Computed values

GW (G₀W₀@r²SCAN) run on Pb2SeTe, two-dimensional (2D) nanosheet, lattice parameters set to Sn2SeTe values finished: calculated bandgap energy = 1.5 eV
hybrid DFT (HSE06) run on RbSb2 (C2/m) finished: calculated bandgap energy = 0.9 eV
r²SCAN+rVV10 run on C22H18F4I2N2S2 (P-1) finished: calculated bandgap energy = 2.7 eV
GW (G₀W₀@r²SCAN) run on Ga2Se5 (C2/m), start: r²SCAN finished: calculated bandgap energy = 2.0 eV
hybrid DFT (HSE06) run on (HCl)2(SeCl4) (C2/c) finished: calculated bandgap energy = 3.8 eV
hybrid DFT (HSE06) run on C12H10Br2N2Zn (P-1) finished: calculated bandgap energy = 3.3 eV
hybrid DFT (HSE06) run on octachlorotrisilane (Si3Cl8) (F-43c) finished: calculated bandgap energy = 5.9 eV
HSE06@PBE run on InGaSSe, two-dimensional (2D) nanosheet, biaxially strained in plane by -0.75% finished: calculated bandgap energy = 2.5 eV
DFT (r2SCAN) run on loellingite iron diarsenide finished: calculated bandgap energy = 0.0 eV [observed: band gap = 0.22 eV]
DFT (r2SCAN) run on Sr4Rh3Zn (Pmm2) finished: calculated bandgap energy = 0.0 eV
hybrid DFT (HSE06) run on Rb2ZrTiS5 (Cmc2_1) finished: calculated bandgap energy = 2.6 eV
hybrid DFT (HSE06) run on LaCuPb (P6_3mc), under biaxial strain of +1.5% in the (10-10) plane finished: calculated bandgap energy = 0.0 eV
hybrid DFT (HSE06) run on C13H18O3 (P2_1) finished: calculated bandgap energy = 5.4 eV
DD-RSH-CAM run on KNaPH (P3m1) finished: calculated bandgap energy = 2.4 eV
hybrid DFT (HSE06) run on Na4CP2O7·2H2O (P-4) finished: calculated bandgap energy = 3.8 eV
PBEsol+SOC run on PdNi2In (P4/mmm) finished: calculated bandgap energy = 0.0 eV